DFT results

Rb3Sr2PaSe6 (C2/m)
functional: HSE06
calculated least direct gap: 2.99 eV
calculated band gap with spin-orbit coupling: 2.83 eV
calculated least direct gap with spin-orbit coupling: 2.85 eV

iridium(III) sulfate (R-3)
functional: r2SCAN
elastic constant (C11): 120 GPa
elastic constant (C12): 48.3 GPa
elastic constant (C13): 64.4 GPa
elastic constant (C33): 113 GPa
elastic constant (C44): 63.3 GPa
elastic constant (C14): -10.3 GPa

Sr2MgAu3Sn4 (P-4m2)
functional: r2SCAN
plasma frequency: 4.35 eV
rms Fermi velocity: 7.40 ×10⁵ m/s
resistivity times mean free path: 20.2 ×10⁻¹⁶ Ω m²
lowest plasma frequency: 3.54 eV
highest plasma frequency: 4.70 eV
resistivity times mean free path along best axis: 17.6 ×10⁻¹⁶ Ω m²

Li4MoBr6F (F-43m)
functional: r²SCAN+U+rVV10
energy above hull: 73 meV/atom
density: 3.34 g/cm³

Ru2AuAl3 (Cmmm)
functional: r2SCAN
interband ε2 (3 eV): 11
interband ε2 (5 eV): 7.4

Sr2MgTeO6 (C2/m)
functional: r2SCAN
energy above hull: 0.0 meV/atom
cohesive energy: 5.01 eV/atom
density: 5.65 g/cm³
formation energy with spin-orbit coupling: -2.541 eV/atom

Ba2ZnS2F2 (P-4m2), at 300 K
functional: r2SCAN
cubic forces at classical thermal displacements percent of harmonic: 22
four phonon percent of heat carrying phonons scattering: 6
tunnelling percent of conductivity: 4

Cr2Mn21C6 (P1)
functional: r2SCAN
mean Bader basin volume (Cr): 11.9 Å³
mean Bader basin volume (Mn): 10.7 Å³
mean Bader basin volume (C): 9.8 Å³

osmium ditelluride (Pa-3)
functional: HSE06
volume: 21.7 Å³/atom
experiment: volume 21.81 Å³/atom (diffraction)

ammonium heptafluoroprotactinate(10-1) surface (P2_1/c), F termination above F
functional: r²SCAN+rVV10
filled surface states above valence top: 0.19 eV
tensile surface stress averaged over directions: 0.4 N/m

Li7AmO6 (R3)
functional: r2SCAN
nearest neighbours (Li–O): 1.86 Å
nearest neighbours (Am–O): 2.12 Å

Au5InF8 (C2/m)
functional: r2SCAN
energy of formation: -1.20 eV/atom